Computed values

Measurements on BiMnO3 (perovskite) find a Curie temperature of 105 K (bulk). At the r2SCAN+U fit to orders, Monte Carlo level, orthorhombic BiMnO3 (transition: Curie) shows a Curie temperature TC by total-energy mapping of 183 K.
In the lab, CaO2 (I4/mmm) shows a density of 3.23 g/cm³. At the r2SCAN level, orthorhombic CaO2 in No. 33 shows a crystallographic density Dx of 3.22 g/cc, an energy above the lowest-energy combination of other phases of -2 meV/atom and a cohesive energy of 4.75 eV/atom.
At the optB88-vdW level, hexagonal PtSb in No. 194 (in the NiSb lattice) shows an electronic density of states near the Fermi level (within about 0.2 eV) of 0.346 states/eV per atom and an average band velocity magnitude at EF of 8.736 10⁵ m/s.
At the PET-OMat-S (machine-learned potential) level, the (100) surface of In5P3As2 in I-4m2 (4.3 Å film) shows a surface energy σ of 0.42 J/m2.
At the r2SCAN+rVV10 level, SiAsH in P3m1 shows a magnetic moment per atom of 0.00 μ_B/atom.
According to HSE06, cubic Rb2NaRhF6 in No. 225 has a theoretical bandgap of 4.48 eV.
At the r2SCAN level, tetragonal La2MnFeSi2 in No. 115 shows a crystallographic density Dx of 5.75 g/cc, an energy above the lowest-energy combination of other phases of 60 meV/atom, a cohesive energy of 4.70 eV/atom and a Fermi-level density of states of 0.61 per eV per atom.
At the HSE06, with the vacuum from r2SCAN level, the rhombohedral ScInF6 (01-12) surface in No. 148 (against: InP) shows a surface HSE06 ionisation potential (IP) of 12.28 eV and a surface HSE06 electron affinity of 3.91 eV.
At the PBE level, tetragonal SrBe2P2 in No. 139 shows an E_form of -0.73 eV/atom.
At the r2SCAN level, monoclinic LiSiF5 in No. 15 shows an ε_inf of 1.91.
At the HSE06 level, trigonal CaBiBr2 in No. 164 shows a theoretical minimum direct energy gap of 0.73 eV.
According to HSE06, trigonal Ca2Mg4AsBi3 in No. 156 has a theoretical bandgap of 1.04 eV.
According to phonons alone in r2SCAN, at 300 K, BaAg2SnGe in I4mm has an electron mean free path λ at 300 K (r2SCAN) of 9.5 nm.
At the r2SCAN level, orthorhombic HfFe2Si2 in No. 57 shows a crystallographic density Dx of 8.75 g/cc, an energy above the lowest-energy combination of other phases of -15 meV/atom, a cohesive energy of 5.54 eV/atom and a Fermi-level density of states of 0.49 per eV per atom.
Experimentally, CaGaN (phase not stated) has a density of 4.29 g/cm³ (tetragonal). At the r2SCAN level, CaGaN in P4/nmm shows a crystallographic density Dx of 4.32 g/cc, an energy above the lowest-energy combination of other phases of -12 meV/atom, a cohesive energy of 4.10 eV/atom and a Fermi-level density of states of 0.14 per eV per atom.
According to PET-OMAD-S (machine-learned potential), cubic InB3P4 in No. 215 has a VRH shear modulus G of 70.70 GPa, a Hill-averaged Young's modulus of 178.5 GPa, a maximum zone-centre phonon frequency ω_max of the modelled cell of 655.5 cm⁻¹, a ΔE_mix vs. F-43m InP and F-43m BP of 400.4 meV/atom, a νH of 0.263 and an empirically predicted hardness HV of 10.68 GPa.
In the lab, unstrained GaAs (F-43m) shows a volume of 22.59 Å³/atom (diffraction). At the PBE+D4 level, zinc blende GaAs in No. 216 (-3% (001) biaxial strain) shows a volume per atom of 22.0 Å³ per atom.
According to PET-MAD, harmonic (on a structure that the potential relaxed and DFT didn't), KBiHfS4 in Pmm2 has a lowest zone-center optical phonon frequency (MLIP, imaginary shown as negative) of 19 cm⁻¹, a maximum phonon frequency at Γ from a machine-learned interatomic potential (no NAC) of 311 cm⁻¹, a lowest cell-doubling zone-boundary phonon frequency (MLIP, imaginary modes shown as negative) of 14 cm⁻¹, a most negative phonon frequency (MLIP, 0 if no imaginary modes) of 0 cm⁻¹, a phonon ω_max (MLIP) of 326 cm⁻¹ and a first moment of the normalised phonon DOS from a machine-learned potential of 170 cm⁻¹.
In the lab, unstrained RbBr (Fm-3m) shows a static permittivity of 4.86 (298 K). At the PBEsol level, rock salt RbBr (+1.5% (110) biaxial strain) shows a static k value of 5.4.
According to HSE (33% exact exchange) defect energies in mass action, InP:Mg (N_Mg = 10^15.4 cm⁻³, T_growth = 600 °C, anion share = 0.7) has a log₁₀(p/cm⁻³) of 15.40.
According to PBE, monoclinic HB3O5 in No. 7 has a crystallographic density Dx of 2.89 g/cc and a cohesive energy of 6.13 eV/atom.
Measurements on RbZn4As3 (P4/mmm) find a band gap of 0.58 eV (polycrystal, Arrhenius fit of intrinsic resistivity above 595 K). At the HSE06 level, RbZn4As3 in P4/mmm shows a theoretical minimum direct energy gap of 0.69 eV.
According to r2SCAN+rVV10, for the best-conducting or the mean polarisation, hexagonal Ba3MoN3 in No. 176 (wavelength: 633, thickness: 10) has a photon energy for an interband contribution of 1 to the imaginary permittivity (light polarized along the best-conducting direction or polarization-averaged) of 0.54 eV.
At the PBE level, Tm3Ag7In2 in P-3m1 shows a G-modulus of 16.2 GPa and a Young's modulus (Y) of 46 GPa.
According to GFN1-xTB (tight binding), hexagonal BAs in No. 187 has a hole eff. mass (directional harmonic avg.) of 0.161 m₀.
At the vdW-DF3-opt2 level, hexagonal MoCl3 in No. 189 shows a maximum on-site magnetic moment of 1.42 Bohr magnetons and a volume magnetization μ0M of 0.00 T.
According to r2SCAN, LaB2N3 in P63/mcm has an E_form of -1.46 eV/atom.
According to r2SCAN, tetragonal CsTl2TaS4 in No. 112 has a magnetic moment per atom of 0.00 μ_B/atom.
At the r2SCAN level, tetragonal ThIr2B2C in No. 139 shows a resistivity ρ at 300 K of 17.4 μΩ-cm.
According to PBEsol, trigonal InScN2 in No. 156 has a VRH shear modulus G of 46.82 GPa, a Hill-averaged Young's modulus of 126.3 GPa, an elastic tensor component C11 of 224.4 GPa, an elastic tensor component C12 of 124.1 GPa and an elastic tensor component C13 of 106.7 GPa.
According to r2SCAN, ZnMoO4·H2O in P-1 has a crystallographic density Dx of 3.85 g/cc, an energy above the lowest-energy combination of other phases of 5 meV/atom and a cohesive energy of 4.55 eV/atom.
According to PBEsol, BGaAs2 in P-4m2 has a bulk modulus of 96 GPa.